{"formula": "Ga2AlB2N5", "sg": "Imm2, orthorhombic", "case": "+1.8% shear strain between [010] and [001]", "xc": "HSE06 hybrid DFT", "computed minimum vertical band gap [eV]": 4.209, "median optical transition energy E_med [eV]": 10.62}
{"formula": "RhAlI6", "sg": "C2", "xc": "DD-RSH-CAM", "computed minimum vertical band gap [eV]": 2.949}
{"formula": "CdZn5Se2Te4", "sg": "P3m1, trigonal", "xc": "PBEsol0", "computed minimum vertical band gap [eV]": 1.755}
{"formula": "Hf3Zr2SSe9", "sg": "P3m1, trigonal", "xc": "HSE06+D3(BJ)", "computed minimum vertical band gap [eV]": 1.854}
{"formula": "MgGeN2", "sg": "R-3m", "case": "+1% uniaxial strain along [11-20]", "xc": "GW (G0W0 from PBE)", "computed minimum vertical band gap [eV]": 4.085, "experimental value": "MgGeN2 (Pna21): band gap 4.28 eV (film, optical transmittance)"}
{"formula": "Pb2AlTaO6", "sg": "Fm-3m, cubic", "case": "-3% biaxial strain in the (001) plane, other dimensions held", "xc": "DFT (PBEsol)", "computed minimum vertical band gap [eV]": 2.430}
{"formula": "PS", "sg": "C2/m, monoclinic", "xc": "HSE06+D3(BJ)", "computed minimum vertical band gap [eV]": 1.965}
{"formula": "HgGa2SeTe3", "sg": "P1, triclinic", "xc": "r2SCAN meta-GGA", "computed minimum vertical band gap [eV]": 1.116}
{"formula": "CuBC4N4", "sg": "P-43m, cubic", "xc": "ωB97X", "remark": "doubtful: the cell isn't fully relaxed", "computed minimum vertical band gap [eV]": 9.969}
{"formula": "Mg2CuGaSe4", "sg": "I-42m, tetragonal", "case": "+2.4% uniaxial strain along [110], other dimensions held", "xc": "rSCAN", "computed minimum vertical band gap [eV]": 1.298}
{"formula": "CaHgCl2", "sg": "R-3m", "xc": "HSE06 hybrid DFT", "computed minimum vertical band gap [eV]": 3.944}
{"formula": "3C-SiC", "sg": "F-43m", "case": "+1.5% shear strain between [110] and [001]", "xc": "PBEsol+D3(BJ)", "computed minimum vertical band gap [eV]": 4.519, "experimental value": "unstrained SiC (3C, F-43m): smallest direct gap 6.0 eV (298 K)"}
{"formula": "HfSSe", "sg": "P63mc, hexagonal", "case": "+1.5% uniaxial strain along [1-100]", "xc": "rSCAN", "computed minimum vertical band gap [eV]": 1.775}
{"formula": "B1 InN", "xc": "HSE06 hybrid DFT", "computed minimum vertical band gap [eV]": 1.937, "experimental value": "InN (P63mc): band gap 0.69 eV"}
{"formula": "Rb2CaMgAs2", "sg": "P-4m2, tetragonal", "case": "on the lattice of K2CaMgAs2", "xc": "LAK", "computed minimum vertical band gap [eV]": 2.097}
{"formula": "SrCuBiTe3", "sg": "P21/m", "xc": "optB88-vdW", "computed minimum vertical band gap [eV]": 0.684}